C14H8F12FeP2 (space group #15); r2SCAN+rVV10; E_f -0.72 eV per atom
K2HfF4Cl2 (space group C2/m); r2SCAN; E_f -3.21 eV per atom
KLiSiAs2 (space group C2/m); r2SCAN; E_f -0.54 eV per atom
Cu2GeSe2.267S0.733 (space group #44), random substitutional alloy; r2SCAN; E_f -0.32 eV per atom
CaCu2SnO4 (space group #12); r2SCAN; E_f -1.71 eV per atom
Ti3FeTe6 (space group #148); r2SCAN+rVV10; E_f -0.63 eV per atom
Ag7Cu (space group Fm-3m); MACE-MPA-0 (machine-learned potential); E_f 0.05 eV per atom
SrYAgTe3 (space group #62); r2SCAN+rVV10; E_f -1.43 eV per atom
BaZnBiH (space group #156); RPA@r2SCAN; E_f -0.69 eV per atom
AuCu3-type ThSn3 (space group Pm-3m); r2SCAN; E_f -0.42 eV per atom
Ti4Mn3Fe (space group #229); r2SCAN; E_f -0.14 eV per atom
Mo2B3 (space group #194); r2SCAN; E_f -0.18 eV per atom
ScGa5As (space group Pmm2); r2SCAN; E_f -0.39 eV per atom
La3Sn2Ge2 (space group #71); r2SCAN; E_f -0.81 eV per atom
CsKS (space group R-3m); LDA; E_f -1.15 eV per atom
Remeika phase Sm3Ir4Sn13; r2SCAN; E_f -0.51 eV per atom
Ga2AlP2As (space group #8); RPA@r2SCAN; E_f -0.58 eV per atom
CsRaBiTeO6 (space group P4/nmm); r2SCAN; E_f -1.75 eV per atom
KRaTaS4 (space group #11); r2SCAN+rVV10; E_f -1.66 eV per atom
Mg8Rh2Ga (space group #12); r2SCAN; E_f -0.29 eV per atom
La3Sb2O (space group #62); r2SCAN+rVV10; E_f -2.06 eV per atom
MgMn6O12 (space group Cc); r2SCAN+U; E_f -2.01 eV per atom
NbCoSi (space group P4/nmm); r2SCAN; E_f -0.66 eV per atom
Y3Fe5O12 garnet; r2SCAN+D3; E_f -2.57 eV per atom [measured: formation enthalpy = -4980 kJ/mol (cubic garnet, powder, 298 K, oxide melt drop solution calorimetry)]